DFT results

When In2Ag2TeSe3 in C2 is calculated with r2SCANh, the computed band gap Eg is 1.0 eV.
We ran HSE06 on Rb3CsO2 in Pn-3m and found that its computed Eg (direct) is 2.67 eV and its computed fundamental gap including spin–orbit effects is 2.65 eV.
When a hydrogen interstitial in ZnBeSi2P4 in I-4 (at the defect's most favorable μ limit) is calculated with r2SCAN with HSE06 band edges, the defect formation energy at mid-gap is 1.77 eV.
When MgTaRuRh in F-43m is calculated with r²SCAN, the SC transition temperature (mu star = 0.10) is 0.00 K and the SC transition temperature (mu star = 0.16) is 0.00 K.
We ran PBEsol on LuLi3Br6 in R3 and found that its formation energy from the elements is -1.8 eV/atom.
When the (010) surface of TiTe5 in Cmcm is calculated with r2SCAN+rVV10, the E_vac − EF is 4.5 eV.
Measurements on MgF2 (P42/mnm) find a shear modulus of 54.7 GPa, a Young's modulus of 138.5 GPa (tetragonal), a Poisson's ratio of 0.27, a C11 of 140 GPa (single crystal, at 273 or 293 K), a C12 of 87 GPa (tetragonal, single crystal, 298 K) and a C13 of 63.5 GPa (298 K, ultrasonic pulse superposition). When rutile MgF2 in P4_2/mnm is calculated with LDA, the G_iso is 53.4 GPa, the Young's modulus of a randomly oriented polycrystal is 138 GPa, the isotropic Poisson's ratio is 0.294, the C11 is 148 GPa, the C12 is 106 GPa and the C13 is 72.3 GPa.
When CrCsF3 in I4/mcm is calculated with r2SCAN+U, the convex hull distance ΔE_hull is 41 meV atom⁻¹ and the crystallographic density Dx is 4.76 g/cc.
We ran r²SCAN on Pa2RaN4 in Fd-3m and found that its convex hull distance ΔE_hull is 0.0 meV atom⁻¹, its atomization energy per atom is 6.44 eV/atom, its crystallographic density Dx is 9.19 g/cc and its formation enthalpy with spin-orbit coupling is -1.696 eV/atom.
We ran r²SCAN on a (01-12)-oriented Pd6Te surface in R-3m (terminated by Pd over Pd, Pd and Te) and found that its E_vac − EF is 4.7 eV.
When La3CuGe3 in Imm2 is calculated with r²SCAN, the formation energy from the elements is -0.8 eV/atom.
We ran r2SCAN+rVV10 on rock-salt NaBr (temp. 300 K) and found that its heat-carrier mean free path (median) is 18 nm, its v_median of heat-carrying phonons is 1.8 km/s and its median relaxation time τ of the heat carriers is 11 ps.
When Ru2Bi3ScO9 in C2/m (pressurized to 10 GPa) is calculated with HSE06, the mean atomic volume is 12 Å^3/atom.
When a magnesium atom occupying a scandium lattice site in Al7ScN8 in Cm is calculated with r2SCAN with HSE06 band edges (remark: further charges may be stable), the unpaired electron number in the q = 0 state is 1 and the unpaired electron number in the q = -1 state is 0.00.
We ran r2SCAN+rVV10 on ReTeSe in F-43m and found that its mean atomic volume is 22 Å^3/atom.
When GaAgZr in Amm2 is calculated with r²SCAN, the mean atomic volume is 18 Å^3/atom.
When MnCu2Cl6 in P2_1/c is calculated with r2SCAN+U, the mean atomic volume is 21 Å^3/atom.
When the (110) surface of Fe3Te4 in C2/c is calculated with r²SCAN, the surface energy per unit area is 0.3 J/m2.
We ran r2SCAN+SOC on Y7Ta3O18 in P-1 and found that its SOC-induced valence-band spin splitting is 0.00 meV, its valence-band spin-splitting coefficient α is 0.00 eV Å, its spin-splitting energy ΔE (CB) is 0.00 meV and its conduction-band spin-splitting constant α is 0.00 eV Å.
We ran r²SCAN on ZnCoKH6 in P312 and found that its Co quadrupolar coupling magnitude is 25.1 MHz, its highest nuclear quadrupole resonance frequency of cobalt is 5.39 MHz, its EFG tensor eigenvalue Vzz for Zn is 9.79 ×10²¹ V/m², its Zn-site field-gradient asymmetry parameter is 0.00, its Zn quadrupolar coupling magnitude is 28.9 MHz and its highest nuclear quadrupole resonance frequency of zinc is 8.66 MHz.
When amorphous Al55B25Si20 oxide is calculated with r2SCAN+rVV10 (remark: a learned potential made the glass), the dens. is 2.616 g/cc, the Young's modulus is 87.495 GPa, the average cation coordination number is 4.055, the average bond length is 1.685 Å and the energy of formation from the elements is -2.962 eV/atom.
When MnSrO2Br in Cmcm is calculated with r2SCAN+SOC, the magnetocrystalline anisotropy constant is 0.96 MJ/m³ and the magnetocrystalline anisotropy energy is 0.59 meV per magnetic atom.
When AuY3O6 in P-1 (temp. 600 K) is calculated with r²SCAN, the wavenumber below which modes carry 50% of the heat in a polycrystal with 100 nm grains is 79 1/cm and the wavenumber below which modes carry 90% of the heat in a polycrystal with 100 nm grains is 312 1/cm.
When GaAlBaPo4 in I222 is calculated with r2SCAN+rVV10, the mean atomic volume is 37 Å^3/atom.
When In2SrP2 in P2_1/m is calculated with r2SCAN+rVV10, the convex hull distance ΔE_hull is 52 meV atom⁻¹, the atomization energy per atom is 3.60 eV/atom and the crystallographic density Dx is 4.89 g/cc.
Experimentally, PtMnSb (F-43m) has a volume of 19.81 Å³/atom (diffraction). We ran r²SCAN on half-Heusler PtMnSb and found that its mean atomic volume is 20 Å^3/atom.
When NbHfC2 in R-3m is calculated with r²SCAN, the elastic shear modulus is 208 GPa and the Young's modulus is 501 GPa.
When SnInTi6 in P2_1/m (2/2 superlattice) is calculated with MACE-MPA-0 (machine-learned potential), the bulk modulus B is 120 GPa.
We ran r²SCAN on HgLi2Rb3F8 in P-3m1 and found that its size of the spin moment per mercury atom with spin-orbit interaction included is 0.22 μB and its total spin moment (SOC included) is 0.98 μB per formula unit.
We ran r2SCAN+U on CsCo(SO4)2 in P-1 and found that its effective hole mass along a direction 14° from the a axis is 5.2 m_e, its hole effective mass at 7° from the c* axis is 13 m_e and its hole mass 13° off the (010) normal is 23 m_e.
We ran r2SCAN+rVV10 on C12H8O4 in P-1 and found that its me* is 1.70 m_e.
We ran r²SCAN on CuFeSc4 in P4/mmm and found that its average QTAIM charge of Sc is 1.10 e, its average QTAIM charge of Fe is -2.17 e and its average QTAIM charge of Cu is -2.23 e.